Calculated properties

We ran HSE06 on CsNa2Au3Bi2 (space group R-3m) and found that its calculated lowest direct bandgap is 0.31 eV. When Na2ScBr4F (space group I4/m) is calculated with r2SCAN+rVV10, the formation energy from the elements is -2.22 eV/atom. We ran r2SCAN with independent particles and HSE06's gap on niobium oxide dibromide (NbOBr2) (space group P2) (gap: HSE06, wavelength: 589, thickness: 500) and found that its α(589 nm) is 0.72 per μm, its photovoltaic efficiency limit for an absorber thickness of 500 nm is 10.1 % and its ε_∞ (IPA) is 5.15. We ran PBEsol on TaHf2C3 (space group P-3m1) and found that its lowest zone-centre optic mode frequency (negative when imaginary) is 106.0 cm^-1, its phonon-induced electrical resistivity parallel to the basal plane at room temperature is 18.30 micro-ohm cm, its phonon-limited resistivity along the c axis at room temperature is 16.70 micro-ohm cm, its EPC constant λ is 0.447 and its electronic mean free path at room temperature is 7.795 nm. We ran PBE on nickel sulfarsenide (NiAsS) (space group Pca2_1) and found that its V/N is 15.5 Å^3/atom. Measurements on NiAsS (P213) find a volume of 15.28 Å³/atom (diffraction). We ran PBE on LiHfOsBi (space group F-43m) and found that its theoretical density is 13.61 g/cc, its energy relative to competing phases is 359 meV atom⁻¹, its E_coh per atom is 4.90 eV/atom and its total density of states (TDOS) at E_F is 0.13 per eV per atom. When Fr2ZrAs2 (space group Ibam) is calculated with the RPA on the volume (on PBEsol's orbitals), the equilibrium volume V_0 within the random phase approximation (RPA) is 41.23 Å^3/atom. We ran HSE06 on a (110)-oriented surface of B1 lead(II) telluride (4.6 Å film) and found that its calculated band gap E_g is 1.60 eV. Measurements on bulk PbTe (rock salt, Fm-3m) find a band gap of 0.32 eV (300 K). We ran PBEsol on CdAu5 (space group F-43m) and found that its Poisson's ratio from the Hill-averaged bulk and shear moduli is 0.417, its polycrystalline longitudinal sound velocity is 3.220 km s⁻¹, its transverse sound velocity v_t of the polycrystalline aggregate is 1.217 km s⁻¹ and its Debye temperature (elastic) is 155.0 K. When LaMnAsSe (space group Pmmn) is calculated with r2SCAN, the net spin moment is 0.00 μB/atom. We ran rSCAN on TaTiRh6 (space group Fm-3m) and found that its DOS near E_F (about ±0.4 eV) is 0.656 states/eV per atom. We ran PET-OMat-S (machine-learned potential) on FeNi5 (space group P-3m1) and found that its C44 is 78.81 GPa. We ran non-SCC DFTB (tight binding) on w-boron nitride (space group P6_3mc) (-1% biaxial strain in the (10-10) plane) and found that its lowest zone-centre optic mode frequency (negative when imaginary) is 468.2 cm^-1. We ran r2SCAN+rVV10 on MgLu2Ga (space group Fm-3m) (on the lattice of MgLu2Al) and found that its C44 is 63.42 GPa and its Poisson's ratio from the Hill-averaged bulk and shear moduli is 0.254. We ran PBEsol on SrCaF4 (space group P4/mmm) and found that its theoretical density is 3.850 g/cc, its average nearest-neighbour interatomic distance is 2.400 Å, its Ca–neighbour distance averaged over the 8 closest atoms is 2.386 Å and its Sr–neighbour distance averaged over the 8 closest atoms is 2.466 Å. When iseite (Mn2Mo3O8) is calculated with r2SCAN+U, the maximum local moment m_max is 4.17 Bohr magnetons, the magnetization is 0.00 T and the energy gain of the FM state over the most stable alternative spin configuration is -12 meV per magnetic atom. When it is measured, the ordered moment is 4.2 μB (for Mn, 2 K, neutron powder diffraction). We ran PBEsol on NaCl-type barium sulphide (-0.75% biaxial strain in the (111) plane) and found that its bulk elastic modulus is 48 GPa. Experiment gives unstrained BaS (Fm-3m) a bulk modulus of 55.1 GPa (diamond-anvil powder XRD). We ran r2SCAN on the 4H polytype of SiC containing 10^15.4 B dopant atoms/cm³ after growth at 1200 °C with anion share 1 and found that its log₁₀(p/cm⁻³) is 15.37, its log10 of the solubility limit in cm⁻³ is 17.97 and its supersaturation Δμ is -1.02 eV. We ran LDA on rocksalt strontia (space group Fm-3m) (+2.25% biaxial strain in the (001) plane, other dimensions held) and found that its effective mass of electrons is 0.50 mₑ. Measurements on unstrained SrO (Fm-3m) find an electron mass of 0.77 m_e (polaron, Hall mobility). When VZrN2Cl (space group F222) is calculated with r2SCAN (remark: doubtful), the DOS near E_F (about ±0.4 eV) is 0.398 states/eV per atom. We ran r2SCAN on Pb2YbCl6 (space group C2/m) and found that its net spin moment is 0.00 μB/atom. When Si(SeO3)2 (space group Pa-3) is calculated with r2SCAN, the net spin moment is 0.00 μB/atom. We ran r2SCAN+rVV10 on TlCuHfS3 (space group Cmcm) and found that its theoretical density is 7.18 g/cc, its energy relative to competing phases is -74 meV atom⁻¹ and its E_coh per atom is 4.90 eV/atom. When a sheet of HfZrSe6 (space group Pm) (1 layer) is calculated with PBE+D3(BJ), the cleavage energy E_cl is 0.44 J/m^2.